{"compound": "MoFeSi", "space_group": "Pnma, No. 62", "method": "r²SCAN", "mean net atomic charge of Mo from Bader analysis [e]": 0.45, "mean net atomic charge of Fe from Bader analysis [e]": 0.05, "mean net atomic charge of Si from Bader analysis [e]": -0.51}
{"compound": "Ca2Co(CN)2", "space_group": "Ibam", "method": "r²SCAN", "average on-site plus induced spin moment μ_s per Co [Bohr magnetons]": 0.60}
{"compound": "Mg2Pt3O8", "space_group": "R-3m", "method": "r²SCAN", "G [GPa]": 43.5, "Young's modulus of elasticity [GPa]": 119, "negative ratio of transverse to axial strain": 0.36, "volumetric mass density [g/cm3]": 8.29, "bulk modulus of elasticity [GPa]": 144, "universal anisotropic index": 3.6}
{"compound": "In3GaP4", "space_group": "P-43m", "system": "O on P's site, in the growth that favours it most", "method": "r²SCAN with HSE06 band edges", "E_form at the VBM (q = +1) [eV]": 0.84, "E_form at the VBM (q = 0) [eV]": 2.04, "E_form at the VBM (q = -1) [eV]": 3.30, "E_form at the VBM (q = -2) [eV]": 5.54}
{"compound": "La4TaN5", "space_group": "I4, No. 79", "method": "r²SCAN", "number of 5d electrons per lanthanum atom in filled states": 1.6, "occupied La 5d band center relative to the Fermi level [eV]": -2.99, "number of 4f electrons per lanthanum atom in filled states": 0.2, "occupied La 4f band center relative to the Fermi level [eV]": -2.73, "number of 5d electrons per tantalum atom in filled states": 2.7, "occupied Ta 5d band center relative to the Fermi level [eV]": -4.33}
{"compound": "Pu3O8", "space_group": "Cmc21, No. 36", "method": "r²SCAN+U", "energy above the convex hull [meV/atom]": 186, "volumetric mass density [g/cm3]": 8.47}
{"compound": "C18H18ClN3O4", "space_group": "P1, No. 1", "method": "r²SCAN+rVV10", "shortest H–O bond length [Å]": 0.98, "shortest H–N bond length [Å]": 1.02, "shortest C–H bond length [Å]": 1.08, "shortest C–O bond length [Å]": 1.23, "shortest C–N bond length [Å]": 1.28, "closest C–C contact distance [Å]": 1.38}
{"compound": "AlO1.29N0.14 on SiGe", "method": "dielectric-dependent PBE0", "remark": "a learned potential made the glass; this method failed its lab check", "computed energy gap of the insulator [eV]": 6.478}
{"compound": "CeTcPO", "space_group": "P4/nmm, No. 129", "method": "r²SCAN", "total magnetic moment per atom [Bohr magnetons per atom]": 0.1}
{"compound": "SrAgZnF6", "space_group": "C2/c", "method": "r²SCAN shifted to the HSE06 gap", "direct absorption edge (α = 1 μm⁻¹) [eV]": 2.96, "computed onset energy in excess of the band gap E_g [eV]": 0.04, "direct absorption edge (α = 10 μm⁻¹) [eV]": 3.64, "direct absorption coefficient at 589 nm [per μm]": 0.00, "ideal solar cell efficiency η (thickness L = 0.5 μm, direct absorption) [%]": 2.6}
{"compound": "In4SeS4", "space_group": "I4/m, No. 87", "method": "GGA-PBEsol", "cell volume per atom [A^3/atom]": 23}
{"compound": "CaAu2SiTe4", "space_group": "I222, No. 23", "method": "r²SCAN+rVV10", "ΔH_f [eV per atom]": -0.4}
{"compound": "BiInNbO6", "space_group": "P42nm, No. 102", "method": "r²SCAN", "lightness in the CIE L*a*b* color space": 53, "a* (CIELAB colour)": -4, "CIELAB b*": 11, "C*_ab": 11}
{"compound": "Rb2LiBiCl6", "space_group": "Fm-3m, No. 225", "method": "r²SCAN+rVV10", "electron DOS effective mass [mₑ]": 2.7, "effective conduction band density of states (300 K) [cm⁻³]": 1.1e+20, "energy offset of the second conduction band from the first [eV]": 0.05, "m_h* [mₑ]": 1.5, "valence band DOS mass [mₑ]": 5.0, "valence-band effective DOS at 300 K [cm⁻³]": 2.8e+20}
{"compound": "ZrAs2", "space_group": "Pnma", "method": "r²SCAN + SOC", "remark": "The undoped crystal's own electrons and holes change the coefficient by 10 μV/K or more up to 10²⁰ per cm³ at 300 K, up to 10²¹ at 600 K and up to 10²¹ at 900 K, and the second set's often at heavier doping and lower temperature too. Those values, of which some even have their sign reversed, hang on the overlap, and on giving electrons and holes the same relaxation time. r2SCAN can close a real gap. HSE06 gives these bands no gap", "intrinsic S at 300 K [uV/K]": -14, "intrinsic S at 600 K [uV/K]": -15, "intrinsic S at 900 K [uV/K]": -13}
{"compound": "Ti2PdSn", "space_group": "I4/mmm, No. 139", "method": "r²SCAN", "real relative permittivity (n² − k²) at 633 nm": 0.45, "imaginary part of the dielectric function at 633 nm": 17}
{"compound": "LuPtP", "space_group": "P-6m2, No. 187", "method": "r²SCAN", "unscreened free-carrier plasma energy ħω_p [eV]": 4.63, "minimum unscreened ħω_p over polarizations [eV]": 4.55, "solar absorptance of an opaque sample [%]": 52, "luminous transmittance of a 10 nm thick film [%]": 35, "hyperbolic bandwidth [eV]": 0.00}
{"compound": "K2CuSb", "space_group": "Cmcm, No. 63", "method": "HSE", "computed band gap [eV]": 1.8}
{"compound": "Co7ReFe8", "space_group": "I4/mmm, No. 139", "system": "close pair", "method": "GGA-PBEsol", "remark": "doubtful", "E_int of the pair (< 0 for attraction) [eV]": -0.277}
{"compound": "CrPt2Au", "space_group": "P4/mmm", "method": "r²SCAN", "μ_0M [T]": 0.64, "electron spin polarisation at ε_F [%]": 64}
{"compound": "tetragonal YOF", "method": "r²SCAN", "computed band gap [eV]": 5.6, "measured": "YOF (R-3m): band gap = 7.2 eV (powder)"}
{"compound": "LaP5", "space_group": "P21/m", "system": "holes", "method": "r²SCAN + SOC", "remark": "The undoped crystal's own electrons and holes change the coefficient by 10 μV/K or more up to 10¹⁸ per cm³ at 300 K, up to 10¹⁹ at 600 K and up to 10²⁰ at 900 K, and the second set's often at heavier doping and lower temperature too. Those values, of which some even have their sign reversed, hang on the gap, and on giving electrons and holes the same relaxation time. r2SCAN usually makes a gap too narrow. HSE06 gives these bands a gap of 0.61 eV", "(PF/τ)_max (300 K) [×10¹⁰ W/(m K² s)]": 6.9, "(PF/τ)_max (600 K) [×10¹⁰ W/(m K² s)]": 18, "(PF/τ)_max (900 K) [×10¹⁰ W/(m K² s)]": 27}
{"compound": "Fm-3m PbSe(100) on Cm B4C(010)", "method": "r²SCAN+rVV10", "shortest interatomic distance across the interface [Å]": 2.01}
{"compound": "SrCaMnF6", "space_group": "P312, No. 149", "method": "r²SCAN+U shifted to the HSE06 gap", "refractive index at 589 nm (E ⊥ c)": 1.46, "c-axis refractive index at 589 nm": 1.44}